With PBEsol+DMFT, we obtain for the Co2Ni3Cu2 (100) surface in I4mm, No. 107 (t_film = 4.9 Å) a γ of 178.36 mJ/(mol K²).

With r²SCAN, we obtain for ordered Ge0.3125Si0.6875 in Cm, No. 8 a CV at 50 K of 3.6 J/(mol K), a CV at 100 K of 9.2 J/(mol K), a CV at 200 K of 17.2 J/(mol K), a CV at 298 K of 20.7 J/(mol K), a CV at 600 K of 23.8 J/(mol K) and a CV at 1000 K of 24.5 J/(mol K).

With r²SCAN, we obtain for TiNiGe2 in P4/nmm, No. 129 an energy above the convex hull of 122 meV/atom, an energy of cohesion of 4.71 eV atom⁻¹, a N(EF) of 0.63 per eV per atom, a γ_band of 5.92 mJ/(mol K²) and a ρ of 7.21 g/cm^3.

With PET-MAD, harmonic, at constant volume, on a structure that the potential relaxed and DFT didn't, we obtain for BaPdAl2O5 in Cmcm, No. 63 a harmonic vibrational heat capacity at T = 298 K using a machine-learning force field (MLFF) of 162.9 J/(mol K).

With PBEsol+DMFT, we obtain for Co3PdNi2 in P2/m, No. 10 a γ of 173.16 mJ/(mol K²).

With PBEsol+DMFT, we obtain for CoPd2PtTe6 in R-3 a γ of 12.09 mJ/(mol K²).

Calculations on zinc-blende GaN in F-43m, No. 216 with r²SCAN yield an αV/3 (300 K) of 3.602 ×10⁻⁶ K⁻¹, a heat-capacity-weighted average of the mode Grüneisen parameters at room temperature of 0.833, an isobaric heat capacity at room temperature of 35.10 J/(mol K) and a S(298.15 K) of 31.88 J/(mol K). Experimentally, GaN (P63mc) has a linear thermal expansion coefficient of 3.37 10⁻⁶/K (295 K), a heat capacity of 36 J/(mol K) and a standard entropy of 36.5 J/(mol K) (powder, 298 K, heat-capacity calorimetry).

With r²SCAN+rVV10, we obtain for SrBiSb in Cmcm, No. 63 an energy above the convex hull of 8 meV/atom, an energy of cohesion of 3.20 eV atom⁻¹, a N(EF) of 0.24 per eV per atom, a γ_band of 1.74 mJ/(mol K²), a ρ of 7.19 g/cm^3 and a formation energy per atom including spin-orbit coupling of -0.777 eV atom⁻¹.

With PBEsol+DMFT, we obtain for Ti4MnAg3 in P4/mmm, No. 123 a γ of 29.816 mJ/(mol K²).

Calculations on CeNi5B2 in Immm, No. 71 with r²SCAN yield an energy above the convex hull of 39 meV/atom, an energy of cohesion of 5.34 eV atom⁻¹, a N(EF) of 0.54 per eV per atom, a γ_band of 10.24 mJ/(mol K²) and a ρ of 8.45 g/cm^3.

With r²SCAN+rVV10, we obtain for BaSb2F12 in P-1, No. 2 a phonon entropy Sph(50 K) of 45 J/(mol K), a phonon entropy Sph(100 K) of 128 J/(mol K), a phonon entropy Sph(200 K) of 273 J/(mol K), a phonon entropy Sph(298 K) of 386 J/(mol K), a phonon entropy Sph(600 K) of 618 J/(mol K) and a phonon entropy Sph(1000 K) of 802 J/(mol K).

With r²SCAN, we obtain for SrCr2P2 in I4/mmm a phonon entropy Sph(50 K) of 12.0 J/(mol K), a phonon entropy Sph(100 K) of 44.0 J/(mol K), a phonon entropy Sph(200 K) of 102.5 J/(mol K), a phonon entropy Sph(298 K) of 145.5 J/(mol K), a phonon entropy Sph(600 K) of 228.0 J/(mol K) and a phonon entropy Sph(1000 K) of 290.5 J/(mol K).